Calculated properties

r2SCAN0 run on BaV2O5(SeO3) (Pnma) finished: calculated minimum direct band gap = 4.36 eV; vs experimental value: band gap = 2.13 eV (powder, UV-vis diffuse reflectance)
DFT-HSE06 run on C6H8N4S (C2/c) finished: calculated minimum direct band gap = 3.93 eV, calculated Eg^SOC = 3.90 eV
DFT-HSE06 run on Fr3Na2F5 (I4/mmm) finished: calculated minimum direct band gap = 6.80 eV, calculated Eg^SOC = 6.26 eV, calculated minimum direct band gap with spin-orbit coupling = 6.47 eV
DFT-r2SCAN run on ZnGeTeO₆ (P312) finished: calculated minimum direct band gap = 2.92 eV
DFT-HSE06 run on SrLa₂GeN₄ (Cmcm) finished: calculated minimum direct band gap = 1.80 eV, calculated Eg^SOC = 1.49 eV
DFT-HSE06 run on Na₈HgTe₄ (P4/mmm) finished: calculated minimum direct band gap = 1.53 eV
DFT-HSE06 run on AgBeAlTe3 (Cc) finished: calculated minimum direct band gap = 2.11 eV
DFT-HSE06 run on KLiO2 (P21/m) finished: calculated minimum direct band gap = 4.36 eV
DFT-HSE06 run on Sc₂VTe₄ (Cm) finished: calculated minimum direct band gap = 0.96 eV
DFT-HSE06 run on BaMnO2At (Cmcm) finished: calculated minimum direct band gap = 3.22 eV, calculated Eg^SOC = 2.45 eV
DFT-HSE06 run on BiI₃ (P3̄1m) finished: calculated minimum direct band gap = 2.88 eV, calculated Eg^SOC = 1.53 eV, calculated minimum direct band gap with spin-orbit coupling = 1.53 eV; vs experimental value: BiI3 (R-3): smallest direct gap = 1.96 eV (single crystal, spectroscopic ellipsometry), band gap = 1.7 eV (direct)
DFT-HSE06 run on C₇H₈ClN₃O₄S₂ (P2₁) finished: calculated minimum direct band gap = 4.29 eV, calculated Eg^SOC = 4.27 eV